DFT results

According to PBEsol, ordered ZnSe0.25Te0.75 (space group P-4m2) has a lowest q = 0 optical phonon frequency ν_opt (minus sign if imaginary) of 43.78 cm-1, an orientation-averaged linear thermal expansion coefficient αL(300 K) of 8.140 ×10⁻⁶ K⁻¹, an overall Grueneisen parameter (T = 300 K) of 0.870, a molar heat capacity at constant pressure and 300 K of 48.22 J/(mol K) and an entropy at 298.15 K of 79.78 J/(mol K). According to PBEsol, NaSbTe2 (space group R-3m) has a lowest q = 0 optical phonon frequency ν_opt (minus sign if imaginary) of 83.16 cm-1, an orientation-averaged linear thermal expansion coefficient αL(300 K) of 21.38 ×10⁻⁶ K⁻¹, an overall Grueneisen parameter (T = 300 K) of 1.491, a molar heat capacity at constant pressure and 300 K of 100.64 J/(mol K) and an entropy at 298.15 K of 186.08 J/(mol K). According to PBEsol, TiMoN2 (space group P-6m2) has a lowest q = 0 optical phonon frequency ν_opt (minus sign if imaginary) of 246.1 cm-1, an orientation-averaged linear thermal expansion coefficient αL(300 K) of 4.738 ×10⁻⁶ K⁻¹, a linear thermal expansion coefficient perpendicular to the c axis at 300 K of 5.238 ×10⁻⁶ K⁻¹, a linear thermal expansion coefficient parallel to the c axis at 300 K of 3.737 ×10⁻⁶ K⁻¹, an overall Grueneisen parameter (T = 300 K) of 1.518 and a molar heat capacity at constant pressure and 300 K of 72.48 J/(mol K). At the PET-OMAD-S (machine-learned potential) level, Na2AuSn (space group F-43m) shows a lowest q = 0 optical phonon frequency ν_opt (minus sign if imaginary) of 69.18 cm-1, an orientation-averaged linear thermal expansion coefficient αL(300 K) of 36.56 ×10⁻⁶ K⁻¹, an overall Grueneisen parameter (T = 300 K) of 2.505, a molar heat capacity at constant pressure and 300 K of 104.16 J/(mol K) and an entropy at 298.15 K of 175.36 J/(mol K). According to PET-OMAD-S (machine-learned potential), fluorite-type lutetium dihydride (LuH2) (space group Fm-3m) has a lowest q = 0 optical phonon frequency ν_opt (minus sign if imaginary) of 995.5 cm-1, an orientation-averaged linear thermal expansion coefficient αL(300 K) of -0.115 ×10⁻⁶ K⁻¹, an overall Grueneisen parameter (T = 300 K) of -0.023, a molar heat capacity at constant pressure and 300 K of 30.72 J/(mol K) and an entropy at 298.15 K of 40.02 J/(mol K). According to PBEsol, wurtzite CdS (space group P63mc) has a lowest q = 0 optical phonon frequency ν_opt (minus sign if imaginary) of 44.15 cm-1, an orientation-averaged linear thermal expansion coefficient αL(300 K) of 3.583 ×10⁻⁶ K⁻¹, an overall Grueneisen parameter (T = 300 K) of 0.426, a molar heat capacity at constant pressure and 300 K of 46.36 J/(mol K) and an entropy at 298.15 K of 72.84 J/(mol K). Experimentally, CdS (P63mc) has a linear thermal expansion coefficient of 4.2 10⁻⁶/K (300 to 343 K), a Grüneisen parameter of -0.8 (wurtzite, low-temperature limit, from thermal expansion), a heat capacity of 49.62 J/(mol K) (300 K) and a standard entropy of 17 cal/(mol K) (298.16 K). At the PBEsol level, MgAgSb (space group F-43m) (at 1.5 GPa) shows a lowest q = 0 optical phonon frequency ν_opt (minus sign if imaginary) of 144.2 cm-1, an orientation-averaged linear thermal expansion coefficient αL(300 K) of 14.44 ×10⁻⁶ K⁻¹, an overall Grueneisen parameter (T = 300 K) of 1.788, a molar heat capacity at constant pressure and 300 K of 73.77 J/(mol K) and an entropy at 298.15 K of 116.13 J/(mol K). In experiments on MgAgSb (F-43m) at ambient pressure, the linear thermal expansion coefficient is 21 10⁻⁶/K (300 to 693 K, high-temperature powder X-ray diffraction). According to PET-OMAD-S (machine-learned potential), zircon-type LuPO4 (space group I41/amd) (at 12 GPa) has a lowest q = 0 optical phonon frequency ν_opt (minus sign if imaginary) of 123.1 cm-1, an orientation-averaged linear thermal expansion coefficient αL(300 K) of 0.039 ×10⁻⁶ K⁻¹, an overall Grueneisen parameter (T = 300 K) of 0.010, a molar heat capacity at constant pressure and 300 K of 100.68 J/(mol K) and an entropy at 298.15 K of 100.56 J/(mol K). In the lab, LuPO4 (I41/amd) at ambient pressure shows a heat capacity of 99.72 J/(mol K) (298.15 K, fit to adiabatic and drop calorimetry) and a standard entropy of 99.72 J/(mol K) (298.15 K, adiabatic calorimetry). In the lab, LuPO4 (zircon, I41/amd) at ambient pressure shows a linear thermal expansion coefficient of 6.2 10⁻⁶/K (293 to 1273 K, dilatometer). At the PBEsol level, fluorite-type AuGa2 shows a lowest q = 0 optical phonon frequency ν_opt (minus sign if imaginary) of 143.9 cm-1, an orientation-averaged linear thermal expansion coefficient αL(300 K) of 15.46 ×10⁻⁶ K⁻¹, an overall Grueneisen parameter (T = 300 K) of 1.875, a molar heat capacity at constant pressure and 300 K of 75.03 J/(mol K) and an entropy at 298.15 K of 125.91 J/(mol K). According to PET-OMAD-S (machine-learned potential), BAl2P2As (space group I-4m2) has a lowest q = 0 optical phonon frequency ν_opt (minus sign if imaginary) of 94.46 cm-1, an orientation-averaged linear thermal expansion coefficient αL(300 K) of 3.971 ×10⁻⁶ K⁻¹, an overall Grueneisen parameter (T = 300 K) of 0.607, a molar heat capacity at constant pressure and 300 K of 120.54 J/(mol K) and an entropy at 298.15 K of 123.60 J/(mol K). According to PET-OMAD-S (machine-learned potential), magnesium metasilicate ilmenite (MgSiO3) has a lowest q = 0 optical phonon frequency ν_opt (minus sign if imaginary) of 278.1 cm-1, an orientation-averaged linear thermal expansion coefficient αL(300 K) of 6.787 ×10⁻⁶ K⁻¹, a linear thermal expansion coefficient perpendicular to the c axis at 300 K of 6.201 ×10⁻⁶ K⁻¹, a linear thermal expansion coefficient parallel to the c axis at 300 K of 7.960 ×10⁻⁶ K⁻¹, an overall Grueneisen parameter (T = 300 K) of 1.311 and a molar heat capacity at constant pressure and 300 K of 81.00 J/(mol K). Measurements on it find a linear thermal expansion coefficient of 8.13 10⁻⁶/K (298 to 876 K, X-ray cell volumes), a linear thermal expansion coefficient of 10 10⁻⁶/K (ilmenite, along c, 298 to 876 K) and a heat capacity of 77 J/(mol K) (300 K, smoothed fit to three published calorimetric data sets). Measurements on MgSiO3 (enstatite, Pbca) find a Grüneisen parameter of 1.23 (300 K). According to PET-OMAD-S (machine-learned potential), inverse perovskite Sc3AlC has a lowest q = 0 optical phonon frequency ν_opt (minus sign if imaginary) of 182.2 cm-1, an orientation-averaged linear thermal expansion coefficient αL(300 K) of 7.763 ×10⁻⁶ K⁻¹, an overall Grueneisen parameter (T = 300 K) of 1.131, a molar heat capacity at constant pressure and 300 K of 108.25 J/(mol K) and an entropy at 298.15 K of 118.60 J/(mol K). According to PBEsol, SrRh2P2 (space group I4/mmm) has a lowest q = 0 optical phonon frequency ν_opt (minus sign if imaginary) of 98.99 cm-1, an orientation-averaged linear thermal expansion coefficient αL(300 K) of 11.69 ×10⁻⁶ K⁻¹, an overall Grueneisen parameter (T = 300 K) of 1.437, a molar heat capacity at constant pressure and 300 K of 117.70 J/(mol K) and an entropy at 298.15 K of 158.45 J/(mol K). According to PBEsol, L21 TiCu2In has a lowest q = 0 optical phonon frequency ν_opt (minus sign if imaginary) of 137.4 cm-1, an orientation-averaged linear thermal expansion coefficient αL(300 K) of 13.14 ×10⁻⁶ K⁻¹, an overall Grueneisen parameter (T = 300 K) of 1.960, a molar heat capacity at constant pressure and 300 K of 98.32 J/(mol K) and an entropy at 298.15 K of 142.16 J/(mol K). At the PET-OMAD-S (machine-learned potential) level, LaRh2Si2 (space group I4/mmm) shows a lowest q = 0 optical phonon frequency ν_opt (minus sign if imaginary) of 118.0 cm-1, an orientation-averaged linear thermal expansion coefficient αL(300 K) of 4.933 ×10⁻⁶ K⁻¹, an overall Grueneisen parameter (T = 300 K) of 0.871, a molar heat capacity at constant pressure and 300 K of 113.60 J/(mol K) and an entropy at 298.15 K of 145.55 J/(mol K). According to PET-OMAD-S (machine-learned potential), cubic magnesium stannide (Mg2Sn) has a lowest q = 0 optical phonon frequency ν_opt (minus sign if imaginary) of 185.9 cm-1, an orientation-averaged linear thermal expansion coefficient αL(300 K) of 17.49 ×10⁻⁶ K⁻¹, an overall Grueneisen parameter (T = 300 K) of 1.466, a molar heat capacity at constant pressure and 300 K of 72.63 J/(mol K) and an entropy at 298.15 K of 107.37 J/(mol K). Experimentally, Mg2Sn (Fm-3m) has a linear thermal expansion coefficient of 15 10⁻⁶/K (293 K), a Grüneisen parameter of 1.27 (high-temperature value, thermal expansion), a heat capacity of 72.5 J/(mol K) (300 K) and a standard entropy of 24.25 cal/(mol K) (298 K).